{"formula": "rock-salt ThC", "sg": "Fm-3m", "case": "compare: elements", "xc": "PBEsol", "PBEsol equilibrium volume [Å³ per atom]": 18.55, "PBEsol formation energy [eV atom⁻¹]": -0.263, "measured": "formation enthalpy = -125.6 kJ/mol (298 K)"}
{"formula": "TiRe4OsN2", "sg": "P-3m1", "case": "compare: mixture", "xc": "PBEsol", "PBEsol equilibrium volume [Å³ per atom]": 11.94, "PBEsol formation energy [eV atom⁻¹]": -0.511}
{"formula": "KLi6AsSe2", "sg": "R-3m", "case": "compare: mixture", "xc": "PBEsol", "PBEsol equilibrium volume [Å³ per atom]": 17.78, "PBEsol formation energy [eV atom⁻¹]": -1.006}
{"formula": "SrPd2Ga2", "sg": "I4/mmm", "case": "compare: mixture", "xc": "PBEsol", "PBEsol equilibrium volume [Å³ per atom]": 19.59, "PBEsol formation energy [eV atom⁻¹]": -0.706}
{"formula": "tetragonal PdBi2", "case": "compare: structure", "xc": "PBEsol", "PBEsol equilibrium volume [Å³ per atom]": 24.10, "PBEsol formation energy [eV atom⁻¹]": -0.237, "measured": "volume = 24.46 Å³/atom (diffraction)"}
{"formula": "Li2Mg2HgCd5", "sg": "Amm2", "case": "compare: elements", "xc": "PBEsol", "PBEsol equilibrium volume [Å³ per atom]": 19.29, "PBEsol formation energy [eV atom⁻¹]": -0.214}
{"formula": "Na2CrO4", "sg": "Fd-3m", "case": "compare: structure", "xc": "PBEsol", "PBEsol equilibrium volume [Å³ per atom]": 12.40, "PBEsol formation energy [eV atom⁻¹]": -1.932, "measured": "Na2CrO4 (Cmcm): volume = 13.84 Å³/atom (diffraction), formation enthalpy = -1342.2 kJ/mol (298 K)"}
{"formula": "Zr4IrSi4", "sg": "C2/m", "case": "compare: mixture", "xc": "PBEsol", "PBEsol equilibrium volume [Å³ per atom]": 16.82, "PBEsol formation energy [eV atom⁻¹]": -1.071}
{"formula": "Li3Cu2SbO6", "sg": "C2/c", "case": "compare: mixture", "xc": "PBEsol", "PBEsol equilibrium volume [Å³ per atom]": 9.66, "PBEsol formation energy [eV atom⁻¹]": -1.432, "PBEsol max. site moment [Bohr magnetons]": 0.31}
{"formula": "Cs2CrO4", "sg": "C2/m", "case": "compare: structure", "xc": "PBEsol", "PBEsol equilibrium volume [Å³ per atom]": 20.99, "PBEsol formation energy [eV atom⁻¹]": -2.062, "measured": "Cs2CrO4 (Pnma): volume = 20.71 Å³/atom (diffraction), formation enthalpy = -341.45 kcal/mol (298.15 K, solution calorimetry)"}
{"formula": "Sr(OH)2·H2O", "sg": "Pm", "case": "compare: structure", "xc": "PBEsol", "PBEsol equilibrium volume [Å³ per atom]": 9.53, "PBEsol formation energy [eV atom⁻¹]": -1.596, "measured": "Sr(OH)2(H2O) (Pmc21): formation enthalpy = -302.3 kcal/mol (298 K)"}
{"formula": "LaNi2SbO6", "sg": "P63/m", "case": "compare: mixture", "xc": "PBEsol", "PBEsol equilibrium volume [Å³ per atom]": 13.17, "PBEsol formation energy [eV atom⁻¹]": -1.688, "PBEsol max. site moment [Bohr magnetons]": 1.49}
{"formula": "Nd3ZrSb5", "sg": "P6_3/mcm", "case": "compare: mixture", "xc": "PBEsol", "remark": "4f levels left out", "PBEsol equilibrium volume [Å³ per atom]": 26.46, "PBEsol formation energy [eV atom⁻¹]": -1.017}
{"formula": "YPtIn", "sg": "P-62m", "case": "compare: mixture", "xc": "PBEsol", "PBEsol equilibrium volume [Å³ per atom]": 21.11, "PBEsol formation energy [eV atom⁻¹]": -1.026}
{"formula": "KVO3·H2O", "sg": "Pna21", "case": "compare: mixture", "xc": "PBEsol", "PBEsol equilibrium volume [Å³ per atom]": 12.42, "PBEsol formation energy [eV atom⁻¹]": -1.891}
{"formula": "anti-CdI2-type Ti2O", "sg": "P-3m1", "case": "compare: structure", "xc": "PBEsol", "PBEsol equilibrium volume [Å³ per atom]": 11.89, "PBEsol formation energy [eV atom⁻¹]": -1.905}
{"formula": "LiPd2Ag2", "sg": "R-3m", "case": "compare: mixture", "xc": "PBEsol", "PBEsol equilibrium volume [Å³ per atom]": 14.97, "PBEsol formation energy [eV atom⁻¹]": -0.173}
{"formula": "CrB3P5", "sg": "P3m1", "case": "compare: mixture", "xc": "PBEsol", "PBEsol equilibrium volume [Å³ per atom]": 12.38, "PBEsol formation energy [eV atom⁻¹]": -0.425}